Calculated properties

Q: What does DFT (r2SCAN) give for Cu2Pd5Th (space group I4/mmm)?
A: The resistivity–mean free path product along the worst axis is 43.4 ×10⁻¹⁶ Ω m².

Task: estimate the r2SCAN+U result for KNiAl2(PO4)3·2H2O (space group C2/c).
Answer: elastic tensor component C11 143 GPa, elastic tensor component C12 44.7 GPa, elastic tensor component C13 54.9 GPa, elastic tensor component C22 127 GPa, elastic tensor component C23 76.5 GPa and elastic tensor component C33 150 GPa

Task: estimate the DFT (r2SCAN) result for Sc2AgP2O (space group C2/m) (on the lattice of La2AgP2O).
Answer: mean nearest-neighbour (NN) spacing 2.273 Å and first-shell ⟨d⟩ at the Sc site 2.160 Å

Task: estimate the DFT (r2SCAN) result for GaRuEu (space group P4/nmm).
Answer: resistivity–mean free path product along the worst axis 20.5 ×10⁻¹⁶ Ω m² and transport spin polarization Pt -28 %

Q: What does r2SCAN+rVV10 with HSE06 band edges give for the orthorhombic Rb2PtS2(011)/hexagonal MoS2(0001) heterointerface?
A: The valence band discontinuity ΔEv (positive if higher in the film) is 0.542 eV and the conduction band discontinuity ΔEc (positive if higher in the film) is 1.51 eV.

Q: What does DFT (r2SCAN) give for a (331)-oriented surface of OsSr2H6 (space group Fm-3m) (terminated by 2 H, with SrH beneath, from the bulk band edges)?
A: The surface electron affinity χ is 1.30 eV.

Q: What does r2SCAN with HSE06 band edges give for Al-site Ni (NiAl) in AlHg2AgS4 (space group I-42m) (remark: further charges may be stable)?
A: The emission FWHM at 300 K for hole capture in charge state -1 is 0.28 eV.

Q: What does r2SCAN+rVV10 give for Cd2Mg2TeSe3 (space group C2)?
A: The average Bader volume per Mg atom is 7.0 Å3, the average Bader volume per Cd atom is 22.6 Å3, the average Bader volume per Te atom is 48.8 Å3 and the average Bader volume per Se atom is 40.6 Å3.

Q: What does r2SCAN+rVV10 and HSE06 give for CdGdCsSe3 (space group Cmcm)?
A: The largest ωLO among the polar modes is 218 cm-1.

Q: What does r2SCAN+rVV10 give for Np3Pb2S8 (space group C2/m)?
A: The hole effective mass at 3° from the normal to the bc plane is 1.4 m_e, the b-axis hole effective mass is 4.8 m_e and the effective mass of holes at 3° to the c-axis is 6.9 m_e.

Q: What does DFT (r2SCAN) give for AuCo2Ta2 (space group P4/mbm)?
A: The lightness in the CIE L*a*b* color space is 77, the colour parameter a* is -1, the CIE 1976 b* coordinate is 0.00 and the CIELAB chroma is 1.

Q: What does DFT (r2SCAN) give for a crystalline Nb3AlN4/a-ZrO2 gate stack, interfacial oxygen 7 nm⁻² (remark: a learned potential made the glass)?
A: The vacuum work function of the separated metal slab is 6.026 eV.

Task: estimate the r2SCAN shifted to the HSE06 gap result for Be2TeSe (space group P-4m2).
Answer: refractive index extrapolated to infinite wavelength 2.50, ion-clamped dielectric constant 6.24, refractive index at 589 nm 2.61, long-wavelength birefringence 0.007, 589 nm birefringence 0.011 and direct absorption onset at α = 1 μm⁻¹ 3.71 eV

Task: estimate the DFT (r2SCAN) result for RhWTa6 (space group I4/mmm).
Answer: plasma frequency ωp 5.35 eV, rms Fermi velocity ⟨v_F²⟩^(1/2) 5.71 ×10⁵ m/s, ρ0 × λ 11.0 ×10⁻¹⁶ Ω m², minimum plasma frequency 4.17 eV, maximum Drude plasma frequency 5.85 eV and figure of merit ρλ along the optimal transport axis 9.10 ×10⁻¹⁶ Ω m²

Q: What does DFT (r2SCAN) give for Sn4Ir3NiCa2 (space group P-4m2)?
A: The density of states at the Fermi energy is 0.58 per eV per atom.

Q: What does DFT (r2SCAN) give for PtWZr2 (space group P4/mmm)?
A: The imaginary dielectric function ε2 (interband only) at 0.5 eV is 54, the imaginary dielectric function ε2 (interband only) at 0.75 eV is 48, the imaginary dielectric function ε2 (interband only) at 1 eV is 37, the imaginary dielectric function ε2 (interband only) at 1.25 eV is 35, the imaginary dielectric function ε2 (interband only) at 1.5 eV is 30 and the imaginary dielectric function ε2 (interband only) at 2 eV is 28.

Q: What does DFT (r2SCAN) give for TiPtIn (space group P63/mmc)?
A: The V/N is 17.4 A^3/atom.

Task: estimate the r2SCAN+rVV10 with HSE06 band edges result for C on As's site in Al4Sb3As (space group P-43m) (in the growth that favours it most).
Answer: formation energy at the VBM for charge state 0 2.02 eV and formation energy at the VBM for charge state -1 2.11 eV

Q: What does r2SCAN+U give for NiTeO4 (space group P21/c)?
A: The minimum lattice-matching area on a sapphire(0001) substrate at 2% tolerance is 169 Å² and the lattice-mismatch strain for the best simple fit to an α-Al2O3(0001) substrate is 10.9 %.

Task: estimate the MACE-MPA-0 (machine-learned potential) result for a neutral C interstitial (C_i) in Pt2ZrMg3 (space group Pmc21) (24-atom cell, from the pure elements).
Answer: energy of formation 1.10 eV

Task: estimate the DFT (r2SCAN) result for a (103)-oriented surface of Er2O2Te (space group I4/mmm).
Answer: E_surf 0.85 J/m²

Q: What does hybrid DFT (HSE06) give for LiGaPO4F (space group P-1)?
A: The calculated Eg (direct) is 6.67 eV and the calculated Eg^SOC is 6.67 eV.

Task: estimate the hybrid DFT (HSE06) result for AlIn4P3N2 (space group Cm) (remark: doubtful: it includes the strain energy of another functional's geometry).
Answer: ΔE_mix vs. Imm2 In4AlP5 and Imm2 In4AlN5 117.0 meV per atom

Task: estimate the r2SCAN+SOC result for electrons in AgPdO2 (space group P2/m) (remark: The undoped crystal's own electrons and holes change the coefficient by 10 μV/K or more up to 10¹⁸ per cm³ at 300 K, up to 10²⁰ at 600 K and up to 10²⁰ at 900 K, and the second set's often at heavier doping and lower temperature too. Those values hang on the gap, and on giving electrons and holes the same relaxation time. r2SCAN usually makes a gap too narrow. HSE06 gives these bands a gap of 1.23 eV).
Answer: thermopower at 600 K for a doping level of 1e+18 cm⁻³ -131 μV/K, thermopower at 600 K for a doping level of 1e+19 cm⁻³ -186 μV/K, thermopower at 600 K for a doping level of 1e+20 cm⁻³ -232 μV/K and thermopower at 600 K for a doping level of 1e+21 cm⁻³ -83 μV/K

Task: estimate the vdW-DF-cx result for α-ferric oxide.
Answer: orientation-averaged shear modulus G 76.2 GPa, orientation-averaged Young's modulus 200 GPa, isotropic Poisson's ratio 0.313, second-order elastic constant C11 292 GPa, second-order elastic constant C12 134 GPa and second-order elastic constant C13 120 GPa
Experimentally, it has a shear modulus of 91 GPa (hematite, 298 K), a Young's modulus of 200 GPa (hematite, approximate), a Poisson's ratio of 0.28 (hematite) and a C11 of 355.9 GPa (single crystal, 298 K, ultrasonic).

Q: What does r2SCAN+SOC give for CB electrons in H6O2ZrF6 (space group C2/c) (remark: The electrons are so heavy that they may hop rather than move in bands, which the calculation assumes)?
A: The thermopower at 900 K for a doping level of 1e+18 cm⁻³ is -850 μV/K, the thermopower at 900 K for a doping level of 1e+19 cm⁻³ is -652 μV/K, the thermopower at 900 K for a doping level of 1e+20 cm⁻³ is -454 μV/K and the thermopower at 900 K for a doping level of 1e+21 cm⁻³ is -251 μV/K.

Task: estimate the r2SCAN+U+rVV10 result for Co2NaRb3Br8 (space group P-3m1).
Answer: electric field gradient Vzz at Na -0.193 ×10²¹ V/m², ηQ(Na) 0.01, magnitude of e²qQ/h at the Na site 0.485 MHz, position of the highest-frequency peak in the sodium NQR spectrum 0.243 MHz, electric field gradient Vzz at Co 0.80 ×10²¹ V/m² and ηQ(Co) 0.02

Q: What does r2SCAN+rVV10 give for Ba2ZrSe4 (space group I4/mmm)?
A: The ΔHf is -2.05 eV atom⁻¹.

Q: What does HSE06+SOC give for electrons in BaYAgSe3 (space group Cmcm)?
A: The thermopower at 300 K for a doping level of 1e+18 cm⁻³ is -444 μV/K, the thermopower at 300 K for a doping level of 1e+19 cm⁻³ is -251 μV/K, the thermopower at 300 K for a doping level of 1e+20 cm⁻³ is -92 μV/K and the thermopower at 300 K for a doping level of 1e+21 cm⁻³ is -24 μV/K.

Task: estimate the HSE06+SOC result for holes in Cd2ZnSe3 (space group Imm2).
Answer: largest ratio of power factor to scattering time at 300 K 6.5 ×10¹⁰ W/(m K² s), largest ratio of power factor to scattering time at 600 K 23 ×10¹⁰ W/(m K² s) and largest ratio of power factor to scattering time at 900 K 47 ×10¹⁰ W/(m K² s)

Q: What does DFT (r2SCAN) give for InPtY2 (space group P4/mmm)?
A: The bulk modulus is 80 GPa.

Task: estimate the r2SCAN+SOC result for LaP5 (space group P21/m) (remark: The undoped crystal's own electrons and holes change the coefficient by 10 μV/K or more up to 10¹⁸ per cm³ at 300 K, up to 10¹⁹ at 600 K and up to 10²⁰ at 900 K, and the second set's often at heavier doping and lower temperature too. Those values, of which some even have their sign reversed, hang on the gap, and on giving electrons and holes the same relaxation time. r2SCAN usually makes a gap too narrow. HSE06 gives these bands a gap of 0.61 eV).
Answer: intrinsic electrical conductivity in the most conductive direction divided by the relaxation time at 300 K 0.0089 ×10¹⁸ per Ω m s, intrinsic electrical conductivity in the most conductive direction divided by the relaxation time at 600 K 0.50 ×10¹⁸ per Ω m s, intrinsic electrical conductivity in the most conductive direction divided by the relaxation time at 900 K 2.4 ×10¹⁸ per Ω m s, intrinsic conductivity per relaxation time σ/τ at 300 K along the second most conductive axis 0.0066 ×10¹⁸ per Ω m s, intrinsic conductivity per relaxation time σ/τ at 600 K along the second most conductive axis 0.39 ×10¹⁸ per Ω m s and intrinsic conductivity per relaxation time σ/τ at 900 K along the second most conductive axis 1.9 ×10¹⁸ per Ω m s